DFT results

PBEsol run on tetragonal Al5Pt in P4/mmm finished: computed band gap Eg = 0.0 eV
mBJ run on rock-salt CaO finished: computed band gap Eg = 5.3 eV [measured: band gap = 6.9 eV (direct, optical)]
PBE0 run on beta-AgI in P63mc, at 4 GPa finished: computed band gap Eg = 2.7 eV [measured: AgI (wurtzite, P63mc) at ambient pressure: band gap = 2.8 eV (300 K)]
GW (G0W0 from PBE) run on rhombohedral YKS2 in R-3m finished: computed band gap Eg = 3.7 eV [measured: YKS2 (R-3m): band gap = 4.01 eV (doped, band edge in photoluminescence excitation)]
HSE06 run on rhombohedral ordered MnSe0.4S0.6 in R3m finished: computed band gap Eg = 3.0 eV
DD-RSH-CAM with spin-orbit coupling run on tetragonal TlHCl2 in I4/mcm finished: computed band gap Eg = 4.2 eV
HSE06 run on Ba3Tb2O5I2 in P42/mnm (remark: 4f levels left out) finished: computed band gap Eg = 5.0 eV
r2SCAN run on alpha-AlLi3H6 finished: computed band gap Eg = 4.2 eV
PBE+D3(BJ) run on HfSTe in P3m1 finished: computed band gap Eg = 0.0 eV
r2SCAN run on CsPd2As2 in P4/mmm finished: computed band gap Eg = 0.0 eV
HSE06 run on c-Si finished: computed band gap Eg = 1.2 eV [measured: band gap = 1.1 eV (diamond cubic)]
PBE+D3(BJ) run on bayerite H3AlO3 in P21/c, -1% biaxial strain in the (100) plane finished: computed band gap Eg = 5.7 eV
r2SCANh run on BaLu2ZnO5 in P4mm finished: computed band gap Eg = 2.8 eV
r2SCAN run on monoclinic AlBeNaN2 in P2/m finished: computed band gap Eg = 3.3 eV
PBEsol run on MnSiN2 in Pna21, +1% biaxial strain in the (010) plane, other dimensions held finished: computed band gap Eg = 1.4 eV [measured: unstrained MnSiN2 (Pna21): band gap = 3.5 eV (powder, diffuse reflectance)]
HSE06 run on trigonal SnSeS in P3m1 finished: computed band gap Eg = 1.8 eV [measured: SnSeS (alloy, P-3m1): band gap = 1.59 eV (nanostructure, diffuse reflectance)]